Calculated properties

Calculations on a C_P center in monoclinic KSi2P3 in C2/c (site 8f at 0.15 0.32 0.82) with r2SCAN with HSE06 band edges (remark: further charges may be stable) yield a zero-phonon energy for electron capture at a centre of charge 0 of 0.89 eV, a lattice reorganization energy λ (e⁻ capture, initial q = 0) of 0.36 eV, a mean phonon energy ħω for electron capture at q = 0 of 46 meV, a Huang–Rhys factor S (lower bound, electron capture, q = 0) of 7.8, a classical electron capture barrier ΔE_b (initial charge 0) of 0.19 eV and a vertical emission energy for radiative electron capture by the 0 state of 0.53 eV.
Calculations on orthorhombic chromium cobalt carbide (Cr2CoC) in Pnma with r2SCAN yield a 3d-projected local density of states at the Fermi level per eV per chromium atom of 0.39, a 3d-projected local density of states at the Fermi level per eV per cobalt atom of 0.60 and a 2p-projected local density of states at the Fermi level per eV per carbon atom of 0.10.
Calculations on rhombohedral intermetallic Ca3MgPt8 in R3m with r2SCAN yield a 5d-projected electron count per Pt site in the occupied bands of 9.1 and a mean energy of the filled platinum 5d states measured from the Fermi level of -3.40 eV.
Calculations on rhombohedral intermetallic Sc3Pt4 in R-3 with r2SCAN (remark: metallic, and in good metals electrons carry most of the heat) yield a ratio of bulk modulus to shear modulus of 4.55, a longitudinal acoustic velocity of 3.90 km/s, a transverse elastic wave velocity v_t of 1.61 km/s, an average sound velocity of 1.82 km/s, a Debye temperature θ_D of 209 K and a minimum phonon thermal conductivity of 0.59 W/(m·K).
Calculations on rhombohedral Rb3H6TeO6Cl3 in R-3c with r2SCAN yield an elastic constant C11 of 38.4 GPa, an elastic constant C12 of 16.4 GPa, an elastic constant C13 of 12.5 GPa, an elastic constant C33 of 20.0 GPa, an elastic constant C44 of 6.2 GPa and an elastic constant C14 of -0.8 GPa.
With r2SCAN, we obtain for cubic intermetallic CaLaAu2 in Fm-3m a shortest Ca–Au bond length of 3.20 angstrom and a shortest La–Au bond length of 3.20 angstrom.
With r2SCAN with HSE06 band edges, we obtain for a N_O center in double perovskite TaNdSr2O6 (site 4e at 0.37 0.27 0.56) an emission FWHM at 300 K for electron capture in charge state 0 of 0.70 eV.
Calculations on rhombohedral TaTl3Se3S in R3m with HSE06 yield a computed bandgap energy of 2.68 eV.
With r2SCAN, we obtain for monoclinic rhodium tin arsenide (RhSnAs) in P21/c a modulus of the arsenic nuclear quadrupole coupling e²Qq/h of 66.0 MHz and a max. NQR freq. (As) of 34.5 MHz.
As measured, TbVO4 (I41/amd) has a C66 of 13.1 GPa. With B3LYP, we obtain for tetragonal terbium vanadate in I41/amd a second-order elastic constant C33 of 312 GPa, a second-order elastic constant C44 of 48.6 GPa and a second-order elastic constant C66 of 19.0 GPa.
Calculations on monoclinic calcium silver magnesium fluoride (CaAg2MgF6) in P21/c with r2SCAN yield an average volume per atom of 13.4 Å^3/atom.
Calculations on tetragonal intermetallic Zr2MoGa in P4/mmm with r2SCAN yield a Re ε_r at 633 nm wavelength of 10 and an absorptive part ε_2 of the complex permittivity for 633 nm light of 27.
Calculations on hexagonal Pb2BO3F in P63/m with r2SCAN (remark: without LO-TO splitting) yield a highest Γ-point phonon frequency of 1344 cm^-1.
With r2SCAN, we obtain for Cs3Ag2InF9 in P-3m1 an Ag-site V_zz of -0.13 ×10²¹ V/m², a (V_xx − V_yy)/V_zz at the Ag site of 0.00, an In-site V_zz of 0.45 ×10²¹ V/m², a (V_xx − V_yy)/V_zz at the In site of 0.00, a modulus of the indium nuclear quadrupole coupling e²Qq/h of 8.38 MHz and a max. NQR freq. (In) of 1.40 MHz.
With r2SCAN, we obtain for monoclinic intermetallic VCo2Ni8 in C2/m a 3d-projected local density of states at the Fermi level per eV per vanadium atom of 0.97, a 3d-projected local density of states at the Fermi level per eV per cobalt atom of 0.93 and a 3d-projected local density of states at the Fermi level per eV per nickel atom of 0.74.
Calculations on monoclinic LiFeSe2O8 in C2/m with r2SCAN+U yield a density of states effective mass for electrons of 12 m_e, a CB effective density of states at 300 K of 1e+21 per cm³, a spacing of the two lowest conduction bands in the spin channel of the CBM of 0.13 eV, an effective hole mass of 3.3 m_e, a m_h* (DOS) of 4.9 m_e and an effective DOS N_v (T = 300 K) of 2.7e+20 per cm³.